Calculated properties

Calculations on the (101) facet of Y5Al intermetallic (space group No. 123) (Y termination above Y and Y and, on the other side, YAl termination above Y) with r²SCAN yield an average surface energy of 1.10 J/m^2 and a mean surface stress (fxx + fyy)/2 (tension positive) of 0.9 N/m.
With r2SCAN+rVV10, we obtain for hexagonal MoTe2(0001) with a tetragonal TiAl(101) overlayer (remark: this method failed a lab check: work of separation) a work of interfacial separation of 0.932 J/m^2.
Calculations on the yttrium indium tungsten oxide YInW2O8 (space group No. 164) with PET-MAD-S 1.6 (machine-learned potential) (remark: without LO-TO splitting) yield a highest optical phonon frequency at Γ of 977 cm^-1.
Calculations on the calcium nickel gallium carbide Ca2Ni2GaC (space group No. 71) with r²SCAN yield an EFG Vzz (C) of -3.69 ×10²¹ V/m² and a C quadrupolar asymmetry parameter ηQ of 0.10.
Calculations on BaCaAg3 intermetallic (space group No. 63) with r²SCAN yield an orbital-resolved DOS at EF for Ba 5d (eV⁻¹ per Ba atom) of 0.65, an orbital-resolved DOS at EF for Ca 3d (eV⁻¹ per Ca atom) of 0.47 and an orbital-resolved DOS at EF for Ag 4d (eV⁻¹ per Ag atom) of 0.026.
Calculations on ordered Nb2W0.5Mo0.5 (space group No. 65) with r²SCAN yield a distance between the nearest niobium and molybdenum atoms of 2.78 Å and a distance between the nearest niobium and tungsten atoms of 2.78 Å.
With r2SCAN + spin-orbit coupling, we obtain for NaCl-type TbAs (remark: The undoped crystal's own electrons and holes change the coefficient by 10 μV/K or more up to 10²⁰ per cm³ at 300 K, up to 10²¹ at 600 K and up to 10²¹ at 900 K, and the second set's often at heavier doping and lower temperature too. Those values, of which some even have their sign reversed, hang on the overlap, and on giving electrons and holes the same relaxation time. r2SCAN can close a real gap. In the DFT code and without spin-orbit coupling, HSE06 gives these bands no gap) a thermoelectric power of the undoped crystal at 300 K with density-of-states scattering of -6 μV/K, a thermoelectric power of the undoped crystal at 600 K with density-of-states scattering of -11 μV/K and a thermoelectric power of the undoped crystal at 900 K with density-of-states scattering of -14 μV/K.
Calculations on Y2O2Te (space group No. 139) (+0.8% biaxial strain in the (110) plane) with GGA-PBEsol yield a minimum optical phonon frequency ω_min at the Γ point (imaginary modes negative) of 64.54 cm^-1.
Calculations on amorphous Ta2O5-La2O3 (molar ratio 79:21) with r2SCAN+rVV10 (remark: a learned potential made the glass) yield a density of 7.441 g/cm^3, an E of 86.737 GPa, a mean coordination of the cations of 6.072, a bond length averaged over all bonds of 2.108 Å and a formation energy of -3.195 eV/atom.
Calculations on Ag2BiO3 (space group Pnna) with r²SCAN yield an Ag 4d orbital occupancy per atom of 9.8, a mean energy of the filled silver 4d states measured from the Fermi level of -3.19 eV, a Bi 6s orbital occupancy per atom of 1.5, a mean energy of the filled bismuth 6s states measured from the Fermi level of -9.24 eV, a Bi 6p orbital occupancy per atom of 1.2 and a mean energy of the filled bismuth 6p states measured from the Fermi level of -5.11 eV.
Calculations on Rb2MgCdBi2 intermetallic (space group No. 115) with r2SCAN+rVV10 shifted to the HSE06 gap yield a calculated onset energy in excess of the band gap Eg of 0.11 eV, an energy at which direct absorption first reaches 10 per micrometre of 1.98 eV, a direct absorption coefficient at 589 nm of 19 per μm and an ideal solar cell efficiency for a 0.5 μm thick absorber with direct absorption only of 9.2 %.
Calculations on Cs3NpO4(OH)2·3H2O (space group No. 15) with r²SCAN yield a frequency of the highest phonon mode of 3716 cm^-1, a highest LO phonon frequency at Γ of 3716 cm^-1, an average phonon wavenumber of 800 cm^-1, a Debye temperature ΘD based on the mean phonon frequency ⟨ω⟩ of 1535 K, a maximum phonon gap width Δω_max of 1255 cm^-1 and a phonon zero-point energy EZP of 148.8 meV/atom.
With r²SCAN, we obtain for MoNiAu2 intermetallic (space group No. 99) a ħω_p of 5.11 eV, an rms band velocity at the Fermi level of 4.64 ×10⁵ m/s, a ρλ of 9.60 ×10⁻¹⁶ Ω m², a lowest plasma frequency ωp of 4.33 eV, an ωp,max of 5.46 eV and a resistivity scaling figure of merit ρλ for the best axis of 8.37 ×10⁻¹⁶ Ω m².
Calculations on normal spinel MgAl2O4 (+2.4% uniaxial strain along [111]) with r2SCAN+D3(BJ) (remark: without LO-TO splitting) yield a highest optical phonon frequency at Γ of 766 cm^-1. Experimentally, unstrained MgAl2O4 (cubic spinel, Fd-3m) has a highest zone-centre phonon of 768 cm⁻¹ (single crystal, confocal Raman).
With r²SCAN, we obtain for the thallium strontium niobium oxide TlSr2NbO6 (space group No. 14) (at 300 K) a lattice thermal conductivity along the a axis of 2.8 W m⁻¹ K⁻¹, a lattice thermal conductivity along [010] of 2.5 W m⁻¹ K⁻¹ and a κL along c of 2.8 W m⁻¹ K⁻¹.
With r²SCAN, we obtain for Cu3VO6 (space group Cmc21) (at 300 K) a median vg (heat carriers) of 2.0 km s⁻¹.
With r²SCAN, we obtain for the strontium manganese ruthenium phosphide SrMnRuP2 (space group No. 119) a distance between the nearest manganese and phosphorus atoms of 2.34 Å, a distance between the nearest ruthenium and phosphorus atoms of 2.34 Å and a distance between the nearest strontium and phosphorus atoms of 3.25 Å.
With r2SCAN+rVV10, we obtain for RbPuGeTe3 (space group No. 11) a ΔE_hull of 38 meV/atom, a cohesion energy of 3.64 eV/atom, a density of 5.81 g/cm^3 and a formation energy E_f calculated with spin–orbit coupling (SOC) of -0.936 eV/atom.
Calculations on YAlCO (space group P63mc) with GW (G0W0 from r2SCAN) yield a calculated bandgap of 2.5 eV.
With r2SCAN+rVV10, we obtain for P4/mmm TiAl(101) on P31c Si3N4(10-10) (remark: this method failed a lab check: work of separation) a work of interfacial separation of 3.27 J/m^2.
With r²SCAN, we obtain for the barium platinum germanide BaPt5Ge2 (space group No. 71) a V/N of 18 A^3/atom.
With r²SCAN, we obtain for the titanium niobium boride TiNb2B6 (space group No. 191) an orbital-resolved DOS at EF for Ti 3d (eV⁻¹ per Ti atom) of 0.59, an orbital-resolved DOS at EF for Nb 4d (eV⁻¹ per Nb atom) of 0.54 and an orbital-resolved DOS at EF for B 2p (eV⁻¹ per B atom) of 0.069.
Calculations on the lead titanium oxide Pb3Ti2O7 (space group No. 36) with HSE yield a calculated lowest direct bandgap of 3.60 eV.
Calculations on Sc2Ti4Si3N3 (space group No. 15) with r²SCAN yield an EFG Vzz (Sc) of 0.19 ×10²¹ V/m², a Sc quadrupolar asymmetry parameter ηQ of 0.71, an absolute value of the nuclear quadrupole coupling constant of scandium of 1.01 MHz and a highest Sc NQR frequency of 0.204 MHz.